Calculated properties

GGA-PBE gives BaMg (Cmcm) a net spin moment of 0.00 Bohr magnetons per atom.

PET-MAD, harmonic (on a structure that the potential relaxed and DFT didn't) predicts that LaOF (F-43m) has a lowest zone-center optical phonon frequency (MLIP, imaginary shown as negative) of 228 cm-1, a MLIP highest zone-center phonon frequency without the non-analytical correction of 354 cm-1, a lowest vibrational wavenumber among modes that double the unit cell (machine-learned force field, negative when imaginary) of 90 cm-1, a frequency of the most unstable phonon mode with a machine-learned interatomic potential (negative, or 0 if all modes are stable) of 0 cm-1, a highest phonon frequency from a machine-learned interatomic potential of 464 cm-1 and an average vibrational frequency calculated with a machine-learned force field of 244 cm-1.

r2SCAN+rVV10 gives BiKCs₂Cl₆ (P2₁/c) an enthalpy of formation of -1.95 eV atom⁻¹.

As measured, PbO (tetragonal alpha-PbO, P4/nmm) has a band gap of 1.9 eV (optical measurement). HSE gives lead monoxide (PbO) (P2₁/m) a calculated band gap E_g of 2.74 eV.

r²SCAN predicts that CuPN2 (R-3m) has a ρ_calc of 5.69 g/cm³, a ΔE vs. competing phases of 163 meV per atom and an energy of cohesion of 4.33 eV atom⁻¹.

PBE+D3(BJ) predicts that a 2D form of alpha-stannous oxide (2L) has a cleavage energy E_cl of 0.58 J/m^2.

HSE predicts that thallium cobalt trichloride (TlCoCl₃) (R3̄c) has a calculated E_g^dir of 4.11 eV and a ρ_calc of 5.15 g/cm³.

r²SCAN predicts that HgMoHf₂ (Fm3̄m) (ISPIN = 1) has a ρ_calc of 14.01 g/cm³, an energy of cohesion of 4.75 eV atom⁻¹ and a DOS at the Fermi level of 0.624 per eV per atom.

r2SCAN0 predicts that AlLuF₆ (Fm3̄m) has a cell volume per atom of 15.0 Å³ per atom.

GGA-PBEsol predicts that NbRu₂HfO₈ (P2/m) has a calculated band gap E_g of 0.00 eV.

LDA gives ordered Mg₀.₅Zn₀.₅O (P4/mmm) ((110)-plane biaxial strain: +1.6%) a strain energy per atom of 4.310 meV per atom and an average in-plane stress (tensile positive) of 4.417 GPa.

GGA-PBE predicts that AcIrB (Cmce) has a net transport spin polarization along the majority-spin direction of 0.0 %.

r²SCAN predicts that zinc(II) selenide (ZnSe) (under uniaxial strain of -1% in the [111] direction) has a strain energy per atom of 0.704 meV per atom and a uniaxial stress (+ tensile, − compressive) of -0.937 GPa.

LDA predicts that TaMoS4 (Pm) (remark: doubtful) has a density of states within about 0.4 eV of the Fermi energy of 0.421 states/eV per atom.

r²SCAN gives Ca₃NH (P3m1) a cell volume per atom of 20.7 Å³ per atom.

GGA-PBEsol gives the (130) surface of Cr3GeC (Cmcm) a work function of 4.66 eV.